Simulation summary

| Crystal | Space group | System | Theory | Remark | Result | expt. |
|---|---|---|---|---|---|---|
| CaLaAgFeO6 | #7 | - | r²SCAN+U | - | mean combined spin moment of each Fe atom and the polarization it induces 4 μ_B | - |
| TiPtGa2 | #123 | - | r2SCAN | - | mean imaginary dielectric constant ε₂ due to interband transitions at wavelengths of 800 to 2500 nm 32 | - |
| orthorhombic perovskite SrZrO3 | #62 | - | r2SCAN | - | shear modulus of elasticity 90 GPa; modulus of elasticity 227 GPa | Young's modulus 170 GPa (perovskite) |
| Fe3CoN | #221 | - | r2SCAN | - | largest site-resolved magnetic moment 2.54 μ_B; net magnetization 2.16 T; absolute DOS spin polarization at EF 83 %; ferromagnetic stabilization energy relative to the lowest competing magnetic order 94 meV per magnetic atom | - |
| Rh3In | I4/mmm | - | WC | - | density of states N(E) averaged over approximately EF ± 0.4 eV 1.040 states/eV per atom | - |
| C12H14Cl2O5S | #2 | - | r²SCAN+rVV10 | - | electric field gradient Vzz at S -20.5 ×10²¹ V/m²; electric field gradient asymmetry η at the sulfur nucleus 0.40; S quadrupolar coupling magnitude 34.4 MHz; frequency of the uppermost S NQR line 17.7 MHz | - |
| Pt3Sn | P63/mmc | (0001) surface, 4.6 Å film | PBEsol | - | density of states N(E) averaged over approximately EF ± 0.2 eV 1.023 states/eV per atom | - |
| ordered Mg0.8Cd0.2S | #119 | S self-interstitial (S(i)) | r²SCAN with HSE06 band edges | - | (2+/1+) level relative to the valence band maximum 0.19 eV; (2+/1+) level's depth below the conduction band minimum 3.55 eV; (1+/0) level relative to the valence band maximum 0.72 eV; (1+/0) level's depth below the conduction band minimum 3.02 eV; (0/2-) level relative to the valence band maximum 3.39 eV; (0/2-) level's depth below the conduction band minimum 0.35 eV | - |
| RuPtP | F-43m | +1% biaxial strain in the (110) plane, other dimensions held | LAK | - | theoretical bandgap 0.00 eV | - |
| Au3InGe | P21/m | - | r2SCAN | - | interband part of Im ε(ω) at a photon energy of 3 eV 10; interband part of Im ε(ω) at a photon energy of 5 eV 4.9 | - |
| Ag7NbS6 | #7 | - | r2SCAN | - | minimum Nb–S interatomic distance 2.28 angstrom; minimum Ag–S interatomic distance 2.41 angstrom | - |
| LiSb3O4Br2 | Amm2 | - | r2SCAN | - | elastic constant C11 171 GPa; elastic constant C12 19.4 GPa; elastic constant C13 24.1 GPa; elastic constant C22 168 GPa; elastic constant C23 22.8 GPa; elastic constant C33 59.1 GPa | - |
| YRh8P2 | #12 | - | r2SCAN | - | electric field gradient Vzz at Y -3.92 ×10²¹ V/m²; electric field gradient asymmetry η at the yttrium nucleus 0.39; electric field gradient Vzz at P -2.97 ×10²¹ V/m²; electric field gradient asymmetry η at the phosphorus nucleus 0.60 | - |
| Cr2FeP3 | #14 | double counting: fixed, bands: pbesol, kelvin: 600 | PBEsol+DMFT at 600 K with a fixed double counting, paramagnetic | - | paramagnetic DMFT band gap 0.0 eV; DMFT mass renormalization 2.24; Sommerfeld constant per formula unit calculated within DMFT 43.9 mJ/(mol K²); DMFT long-time local moment along one axis in the paramagnetic state, maximum over sites 1.22 μ_B; maximum root-mean-square z component of the instantaneous local moment in DMFT 2.25 μ_B | - |
| Rb2ScGaBr6 | #148 | - | r²SCAN+rVV10 | - | splitting of the top two valence bands 1.14 eV | - |
| VSn3S3Se5 | #6 | two-dimensional crystal, 1 layer | r²SCAN+D3(BJ) | - | magnetization M 0.08 μB per atom | - |
| Ga6TeSe2S3 | #156 | - | SCAN0 | - | theoretical bandgap 1.65 eV | - |
| ScInSe3 | #36 | - | r²SCAN + spin-orbit coupling | The undoped crystal's own electrons and holes change the coefficient by 10 μV/K or more up to 10¹⁹ per cm³ at 900 K, and the second set's often at heavier doping and lower temperature too. Those values hang on the gap, and on giving electrons and holes the same relaxation time. r2SCAN usually makes a gap too narrow. HSE06 gives these bands a gap of 1.29 eV | undoped electrical conductivity over relaxation time along the a axis at 600 K 0.0016 ×10¹⁸ per Ω m s; undoped electrical conductivity over relaxation time along the a axis at 900 K 0.048 ×10¹⁸ per Ω m s; undoped electrical conductivity over relaxation time along the b axis at 600 K 0.0018 ×10¹⁸ per Ω m s; undoped electrical conductivity over relaxation time along the b axis at 900 K 0.039 ×10¹⁸ per Ω m s; σc/τ (undoped, 600 K) 0.0029 ×10¹⁸ per Ω m s; σc/τ (undoped, 900 K) 0.081 ×10¹⁸ per Ω m s | - |
| Ba2CdTe2F2 | #115 | - | r²SCAN+rVV10 | - | E_hull 0.0 meV per atom; cohesion energy 4.39 eV atom⁻¹; mass density 5.77 g cm⁻³; formation energy per atom including spin-orbit coupling -2.587 eV atom⁻¹ | - |
| CaCu5 | P6/mmm | - | r2SCAN | - | hyperbolic window width 0.00 eV; mean imaginary dielectric constant ε₂ due to interband transitions at wavelengths of 800 to 2500 nm 21 | - |
| Zr2NbZn | #123 | - | r2SCAN | - | real part of the dielectric constant at a wavelength of 633 nm 0.45; imaginary part of the dielectric constant at a wavelength of 633 nm 18 | - |
| Ba3Fe2O6 | I4/mmm | at 600 K | r²SCAN+U | - | lattice thermal conductivity (kL) 2.7 W/mK; lattice contribution to thermal conductivity in the isotopically pure limit 2.7 W/mK; phonon thermal conductivity for a grain size of 100 nm 2.2 W/mK; lattice thermal diffusivity αL 1.1 mm²/s; constant-volume heat capacity 2.54 MJ/(m³ K); heat-capacity-weighted anharmonic linewidth-to-frequency ratio in percent 7.1 | - |
| Ba2LaTaO6 | #12 | La-on-Ta antisite defect (La(Ta)) | r²SCAN with HSE06 band edges | further charges may be stable | zero-phonon energy for electron capture at a centre of charge -1 3.75 eV; structural relaxation energy after a defect of charge -1 captures an electron 0.45 eV; average vibrational quantum for electron capture by a centre of charge -1 63 meV; lower bound on the Huang–Rhys factor S for electron capture in charge state -1 7.2; classical electron capture barrier ΔEb (initial charge -1) 6.00 eV; peak emission energy Eem for electron capture at charge -1 (if radiative) 3.30 eV | - |
| 3C-SiC | #216 | Y on the Si site (Y(Si)) | r²SCAN with HSE06 band edges | further charges may be stable | number of unpaired electrons per defect of charge +1 2; number of unpaired electrons per defect of charge 0 1; number of unpaired electrons per defect of charge -1 0.00 | - |
| Mn2IrSi | I-4m2 | - | r2SCAN | - | V/N 13.2 Å³/atom | - |
| K2TlBr3 | #71 | (0 0 1)-oriented surface, 13.9 Å film | r2SCAN | - | surface electron affinity 1.20 eV | - |
| ZnO | #186 | P diffusing interstitially, wurtzite, q = +3 | r2SCAN | In r2SCAN a form with the displaced host atom further from the guest, or the host further rearranged, lies up to 0.3 eV below the lowest compact form; At the lowest form or the saddle a carrier is only weakly bound, and spreads over much of the supercell | migration energy in the (0 0 1) plane 1.37 eV; upper bound for the barrier height of long-range 3-D migration 1.66 eV | - |
| H as an interstitial at the interface of Pt(110) on β-Ga2O3(100) | - | 1.89×10¹⁴ per cm² | r2SCAN | a lone dopant may differ; an idealized interface; this method failed its lab check on Si and Ge | barrier height for electrons (ΦB,n) 0.40 eV; valence-band Schottky barrier 2.62 eV | - |
| K(HF)(H2PO4) | #14 | - | r2SCAN | - | splitting of the top two valence bands 0.00 eV | - |
| baddeleyite-type HfO2 | - | - | r2SCAN | without LO-TO splitting | maximum zone-center phonon frequency (no LO-TO splitting) 770 cm^-1 | highest zone-centre phonon 773 cm⁻¹ (Raman scattering) |
| ZrZnIn2 | #123 | at 1.5 GPa | HSE06 | - | lowest zone-center optical phonon frequency (negative if imaginary) 111.4 cm^-1 | - |
| NiAu2InBi | #156 | - | r²SCAN+rVV10 | - | formation energy from the elements 0.08 eV atom⁻¹ | - |